With r2SCAN+rVV10, we obtain for K2AgPS4 in P-1 a bulk over shear modulus of 2.37, a longitudinal sound speed of 3.59 km/s, a transverse sound speed of 1.87 km/s, a mean sound speed of 2.09 km/s, a Debye temperature of 213 K and a minimum lattice thermal conductivity of 0.48 W/(m K).

Calculations on Zr₂IrZn in P2₁/m with optB88-vdW yield a density of states within about 0.2 eV of the Fermi level of 0.511 states/eV per atom.

With r2SCAN meta-GGA, we obtain for Sc5W2C7 in Cmmm an elastic constant (C44) of 131 GPa, an elastic constant (C55) of 66.1 GPa and an elastic constant (C66) of 93.9 GPa.

With r2SCAN meta-GGA, we obtain for K₂SrSnTe₄ in I4̄2m (uniaxial [100] strain of -1.5%) (remark: doubtful) a mean electronic relative permittivity of 6.005 and a long-wavelength refractive index (mean over directions) of 2.450.

Calculations on half-Heusler MgPdSb in F-43m with r2SCAN meta-GGA yield a phonon energy below which half of the resistivity at 77 K lies of 12 meV.

Calculations on Sr₂Ag₄ZnIn₃ in P4̄m2 with r2SCAN meta-GGA yield a width of hyperbolic range of 0.00 eV and a mean interband ε2 from 800 to 2500 nm of 34.

Calculations on L12 LaPd₃ with rev-vdW-DF2 yield a lattice constant a of 4.194 Å. In the lab, it shows a = 4.228 Å (diffraction).

Calculations on the 155Gd Mössbauer spectrum of GdRhIn2 in Cmcm with r2SCAN meta-GGA yield an isomer shift against a source in SmPd3 (Gd) of 0.43 mm/s, a quadrupole coupling (Gd) of 6.24 mm/s, a field gradient Vzz (Gd) of 14.2 ×10²¹ V/m² and a field gradient's asymmetry (Gd) of 0.82.

With HSE06+SOC, we obtain for Sr₂MgBiP in Cmc2₁ a undoped Seebeck coefficient (a, 600 K) of -99 μV/K, a undoped Seebeck coefficient (a, 900 K) of -130 μV/K, a undoped Seebeck coefficient (b, 600 K) of 210 μV/K, a undoped Seebeck coefficient (b, 900 K) of 144 μV/K and a undoped Seebeck coefficient (c, 600 K) of 55 μV/K.

Calculations on NbCuZnGa in Pmmm with r2SCAN meta-GGA yield a field gradient Vzz (Nb) of 1.49 ×10²¹ V/m², a field gradient's asymmetry (Nb) of 0.17, a quadrupole coupling size (Nb) of 11.5 MHz, a highest NQR line (Nb) of 1.92 MHz, a field gradient Vzz (Cu) of 4.30 ×10²¹ V/m² and a field gradient's asymmetry (Cu) of 0.11.

Calculations on Sr2RhGa3 in P63/mmc with r2SCAN meta-GGA yield a mean Bader basin volume (Sr) of 18.8 Å³, a mean Bader basin volume (Rh) of 24.2 Å³ and a mean Bader basin volume (Ga) of 22.1 Å³.

With DFT (PBEsol), we obtain for Li₇Cu in Cmmm (lattice fixed to that of Ag₇Cu) a bulk modulus of 23 GPa.

With PBEsol+SOC, we obtain for FeGe₂ in I4/mcm (-2.4% uniaxial deformation along [001], cell otherwise fixed) a density of states within about 0.2 eV of the Fermi level of 0.466 states/eV per atom, a largest spin moment on one atom of 1.302 μB and a largest orbital moment on one atom, in size of 0.021 μB. Experimentally, unstrained FeGe2 (I4/mcm) has an ordered moment of 1 μB (for Fe, 4.2 K, approximate).

Calculations on Y₆MgS₈ in Fm3̄m with r2SCAN meta-GGA yield a mean Bader charge (Y) of 1.84 e, a mean Bader charge (Mg) of 1.71 e and a mean Bader charge (S) of -1.59 e.

With r2SCAN meta-GGA, we obtain for K2AuAgS2 in C2/m a mean distance from the Ag site to its 2 nearest neighbours of 2.389 Å.

With r2SCAN meta-GGA, we obtain for MgTaB₄ in P6/mmm an energy of formation of -0.51 eV/atom.

With optB88-vdW, we obtain for Zr₃S₂Se₂Te₂ in P3m1 (remark: doubtful: it includes the strain energy of another functional's geometry) an energy of formation of -1.21 eV/atom.

With r2SCAN+rVV10, we obtain for C₁₃H₁₁BrO₂ in P2₁ a nearest neighbours (C–H) of 1.08 Å, a nearest neighbours (C–O) of 1.23 Å, a nearest neighbours (C–C) of 1.35 Å and a nearest neighbours (C–Br) of 1.90 Å.

Calculations on ordered Hf₀.₅Zr₀.₅Si in P2₁/m with r2SCAN meta-GGA yield a mean Bader basin volume (Hf) of 14.9 Å³, a mean Bader basin volume (Zr) of 14.7 Å³ and a mean Bader basin volume (Si) of 19.8 Å³.

Calculations on glaserite-type K₁.₅Na₀.₅MoO₄ in P3̄m1 with G0W0+BSE yield a binding energy of the lowest direct exciton of 3.014 eV, an energy of the lowest bright exciton of 4.487 eV and a refractive index at 589 nm with excitons of 1.692.

Calculations on AuPI₃ in P1̄ with r2SCAN+rVV10 yield a volume of 33.4 Å³/atom.

With rev-vdW-DF2, we obtain for Zr2SiAsSe2 in P-4m2 an energy of formation of -1.11 eV/atom.

With r2SCAN+rVV10, we obtain for KNaZnS₂ in C2/c an electrons per atom (filled shells, K 3p) of 6.0, a band centre from the valence band top (filled shells, K 3p) of -13.35 eV, an electrons per atom (filled shells, Zn 3d) of 10, a band centre from the valence band top (filled shells, Zn 3d) of -5.69 eV, an electrons per atom (filled shells, S 3p) of 5.3 and a band centre from the valence band top (filled shells, S 3p) of -1.48 eV.

Calculations on Ca₆Ni₅O₁₅ in P2₁ with r2SCAN+U shifted to the HSE06 gap yield a calculated onset above band gap of 0.05 eV, an onset of direct absorption at 10 per μm of 3.18 eV, a direct absorption at 589 nm of 0.00 per μm and an efficiency of an ideal solar cell 0.5 μm thick by direct absorption of 9.5 %.

Calculations on Ba₃Y(BO₃)₃ in R3̄ with r2SCAN meta-GGA yield a mean Bader basin volume (Ba) of 23.6 Å³, a mean Bader basin volume (Y) of 12.4 Å³, a mean Bader basin volume (B) of 1.6 Å³ and a mean Bader basin volume (O) of 15.8 Å³.

With r2SCAN+rVV10, we obtain for monolayer GaS on As(01-12) a unrelaxed work of separation of 0.274 J/m², a spacing of 3.38 Å, a work function of the contact of 4.507 eV and a change of vacuum level on adding the sheet of -0.058 eV.

With HSE06 hybrid DFT, we obtain for Ru_Hf in amorphous Hf–Si–N–O (18.2 at.% Hf, 18.2 at.% Si, 18.2 at.% N and 45.5 at.% O) (site-to-site average) (remark: this method missed its lab check in oxides; a learned potential made the glass) a vertical level above valence band (charge -1 to -2) of 4.00 eV, a vertical level below conduction band (charge -1 to -2) of 0.38 eV, a vertical level above valence band (charge -2 to -1) of 1.89 eV and a vertical level below conduction band (charge -2 to -1) of 2.49 eV.

Calculations on Mg_Cu in khatyrkite (Al₂Cu) (25% Mg doping) with WC yield a density of states within about 0.4 eV of the Fermi level of 0.313 states/eV per atom.

Calculations on C₇H₅NO₅ in P1̄ (biaxially strained by -0.75% in the (001) plane) with rVV10 yield a hole mass (harmonic mean over directions) of 2.639 m_e, an energy relative to the unstrained cell of 0.079 meV/atom and a mean in-plane stress, positive in tension of -0.216 GPa.

Calculations on MgZrPtCu in F4̄3m with r2SCAN meta-GGA yield a wavelength (dip in reflectance) of 410 nm and a reflectance (dip in reflectance) of 39 %.

With r2SCAN meta-GGA, we obtain for CaNiCuGa2 in I-4m2 a resistivity times mean free path along worst axis of 12.6 ×10⁻¹⁶ Ω m².

Calculations on Hf₂TiNi₄Sb₄ in I4̄2m with r2SCAN+SOC (remark: The undoped crystal's own electrons and holes change the coefficient by 10 μV/K or more up to 10¹⁸ per cm³ at 600 K and up to 10¹⁹ at 900 K, and the second set's often at heavier doping and lower temperature too. Those values hang on the gap, and on giving electrons and holes the same relaxation time. HSE06 gives these bands a gap of 0.73 eV) yield a undoped carriers of each sign (300 K) of 2e+14 per cm³, a undoped carriers of each sign (600 K) of 3.5e+17 per cm³ and a undoped carriers of each sign (900 K) of 6.4e+18 per cm³.